{"compound": "disilver tungstate", "space_group": "Pnn2", "system": "using the HSE06-relaxed structure", "experiment": "optical gap = 3.22 eV (at an unstated temperature, on a commercial sample)", "method": "DD-RSH-CAM with spin-orbit coupling", "calculated E_gap [eV]": 4.39}
{"compound": "U3O8(OH)2", "space_group": "P-1", "method": "DFT-r2SCAN", "calculated E_gap [eV]": 2.36}
{"compound": "Sc2Se2Te", "space_group": "R3m", "method": "r2SCAN+rVV10", "calculated E_gap [eV]": 0.66}
{"compound": "Mo3KFr2F12", "space_group": "R-3m", "method": "DFT-HSE06", "calculated E_gap [eV]": 3.27}
{"compound": "TiMn3Ag3S8", "space_group": "R-3m", "method": "DFT-HSE06", "calculated E_gap [eV]": 0.00}
{"compound": "Al2YLa2", "space_group": "P4/mbm", "method": "DFT-r2SCAN", "calculated E_gap [eV]": 0.00}
{"compound": "CoLaAs2", "space_group": "P4/nmm", "system": "in the unit cell of LaCoSb2", "method": "DFT-PBEsol", "calculated E_gap [eV]": 0.00}
{"compound": "ditantalum boride", "space_group": "R3m", "system": "in the unit cell of Zr2B", "experiment": "unstrained Ta2B (C16 (Al2Cu type), I4/mcm): band gap = 0 eV (a metal, no gap)", "method": "DFT-PBEsol", "calculated E_gap [eV]": 0.00}
{"compound": "ordered Ga0.25In0.25Al0.5N", "space_group": "C2/m", "system": "uniaxial [001] strain of +1.5%, laterally clamped", "method": "DFT-HSE06", "calculated E_gap [eV]": 3.32}
{"compound": "Pt3S8", "space_group": "R-3", "method": "HISS", "calculated E_gap [eV]": 0.00}
{"compound": "NbZnLaBaO6", "space_group": "P1", "method": "DFT-HSE06", "calculated E_gap [eV]": 4.87}
{"compound": "MgSnP2", "space_group": "I-42d", "method": "DFT-HSE06", "calculated E_gap [eV]": 2.15}
{"compound": "PuURb2Se4", "space_group": "P2/m", "method": "DFT-HSE06", "calculated E_gap [eV]": 0.83}
{"compound": "strontium hydride bromide", "space_group": "P4/nmm", "method": "DFT-HSE06", "calculated E_gap [eV]": 4.86}
{"compound": "InPt2SrSb(010) surface", "space_group": "P21/m", "system": "d_slab = 9.0 Å", "method": "DFT-HSE06", "calculated E_gap [eV]": 0.00}
{"compound": "C14H15N3O4S", "space_group": "P-1", "method": "DFT-HSE06", "calculated E_gap [eV]": 2.79}
{"compound": "Cr2Se3", "space_group": "P-31c", "method": "vdW-DF", "calculated E_gap [eV]": 0.00}
{"compound": "InPt2Ti2Sb", "space_group": "I-42d", "system": "(001) in-plane biaxial strain of -1.2%", "method": "DFT-HSE06", "calculated E_gap [eV]": 1.29}
{"compound": "PaY2Tl3S6", "space_group": "C2/m", "method": "DFT-HSE06", "calculated E_gap [eV]": 0.00}
{"compound": "LiLuO2", "space_group": "Pnma", "method": "DD-RSH-CAM with spin-orbit coupling", "calculated E_gap [eV]": 7.73}
{"compound": "ThCe2O6", "space_group": "Immm", "method": "TASK", "calculated E_gap [eV]": 2.33}
{"compound": "CoNiAl2", "space_group": "Pmma", "method": "r2SCAN-L", "calculated E_gap [eV]": 0.00}
{"compound": "Ga3Os", "space_group": "P42/mnm", "method": "DFT (LDA)", "calculated E_gap [eV]": 0.64}
{"compound": "silicon(IV) selenide", "space_group": "Ibam", "system": "in the unit cell of SiS2", "experiment": "unstrained SiSe2 (phase not stated): band gap = 2.4 eV", "method": "rev-vdW-DF2", "remark": "doubtful: two programs disagree under rev-vdW-DF2", "calculated E_gap [eV]": 1.16}
{"compound": "Rh3P3I5F", "space_group": "P31m", "method": "PBEsol+DMFT", "calculated E_gap [eV]": 0.40}
{"compound": "Mn4La2Ra2O11", "space_group": "Cmmm", "method": "DFT-HSE06", "calculated E_gap [eV]": 1.64}
{"compound": "SnAg2Cl6", "space_group": "R-3", "method": "HSE06+D3(BJ)", "calculated E_gap [eV]": 3.27}
{"compound": "InGa2NAs2", "space_group": "Cm", "method": "DFT-PBEsol", "calculated E_gap [eV]": 0.00}
{"compound": "HgPbSSe", "space_group": "P3m1", "method": "DFT-HSE06", "calculated E_gap [eV]": 1.17}
{"compound": "Zn4Ag3Rh", "space_group": "P4/mmm", "method": "DFT (LDA)", "calculated E_gap [eV]": 0.00}
{"compound": "α-calcium tetraborate", "method": "revTPSS", "calculated E_gap [eV]": 5.99}
{"compound": "La3Cu3Sb4", "space_group": "I-43d", "method": "DFT-HSE06", "calculated E_gap [eV]": 0.53}